First-principles data

crystal & space group & system & method & remark & heat of formation [eV per atom] & measured \\
\hline
CaCu6As2 & P4/mmm & - & r²SCAN & - & -0.3 & - \\
TaMn$_2$In & P4/mmm, #123 & spin-polarized, FM & r²SCAN & doubtful & -0.1 & - \\
La2NSF & C2/m & - & PBEsol & - & -2.5 & - \\
AgGa$_2$ZrO$_6$ & P2$_1$/c, #14 & - & r²SCAN & - & -2.1 & - \\
Ni$_5$SnP & P4/mmm, #123 & - & r²SCAN & - & -0.3 & - \\
antifluorite Na$_2$O & - & - & BEEF-vdW & - & -1.3 & formation enthalpy = -414.22 kJ/mol (298.15 K) \\
NbV$_2$W$_3$ & C2/m, #12 & - & r²SCAN & - & 0.0 & - \\
V$_{12}$IrSi$_3$ & Pmmm, #47 & - & r²SCAN & - & -0.5 & - \\
Ti$_4$CuBi$_2$ & I4/mcm, #140 & - & r²SCAN & - & -0.2 & - \\
C$_2$H$_6$O$_6$S$_2$Zn & Cc, #9 & - & r2SCAN+rVV10 & - & -0.8 & - \\
Hf$_2$MnRu & Fm$\bar{3}$m, #225 & - & rMS-RPBEl & - & -0.5 & - \\
PS5Cl & P1 & - & r2SCAN+rVV10 & - & -0.2 & - \\
Ti$_2$V$_3$S$_4$Se$_6$ & P3m1, #156 & - & PBEsol & doubtful: it includes the strain energy of another functional's geometry & -1.0 & - \\
Hf$_2$OsIn$_3$ & P6$_3$/mmc, #194 & - & r2SCAN+SOC & - & -0.1 & - \\
WTeO6 & Pn-3 & - & r2SCAN+U+rVV10 & - & -1.6 & - \\
Ir3Pd3Ge2Si & P-6 & - & PET-OMAD-S (machine-learned potential) & - & -0.4 & - \\
ordered CoSi$_{1.5}$Ge$_{0.5}$ & Pn$\bar{3}$m, #224 & - & r2SCAN+rVV10 & doubtful: it includes the strain energy of another functional's geometry & -0.3 & - \\
Fe$_3$B$_2$ & P4/mbm, #127 & - & r²SCAN & - & -0.3 & - \\
rhombohedral NdOF & R-3m & - & r²SCAN & - & -4.1 & formation enthalpy = -1202 kJ/mol (powder, 298 K, oxide melt drop solution calorimetry) \\
Cs2LiCrS4 & Fddd & - & r2SCAN+rVV10 & - & -1.2 & - \\
Y$_3$ZrIn$_4$ & P4/mmm, #123 & - & r²SCAN & - & -0.5 & - \\
MgAl2Se4 & I422 & - & AM05 & doubtful: it includes the strain energy of another functional's geometry & -0.8 & - \\
Ti$_4$SnO$_{10}$ & P$\bar{1}$, #2 & - & r²SCAN & - & -3.0 & - \\
CsFeHfS$_3$ & P$\bar{1}$, #2 & - & r²SCAN & - & -1.4 & - \\
Sr$_4$TiRuO$_8$ & Cmmm, #65 & - & r²SCAN & - & -2.9 & - \\
Mg$_2$ScPd$_2$ & C2/m, #12 & - & WC & - & -0.6 & - \\
Ga$_4$TiO$_8$ & C2/m, #12 & - & HSE06 & - & -2.2 & - \\
filled β-manganese Mo$_3$Co$_2$N & - & - & r²SCAN & - & -0.1 & - \\
TaCu8 & I4/mmm & - & PBEsol & - & 0.1 & - \\
CaRu$_2$ & P6$_3$/mmc, #194 & - & r²SCAN & - & 0.1 & - \\
CsNaCd2Sb2 & P-3m1 & - & SevenNet-l3i5 (machine-learned potential) & - & -0.4 & - \\
HfPdZnAl & F$\bar{4}$3m, #216 & - & r²SCAN & - & -0.5 & - \\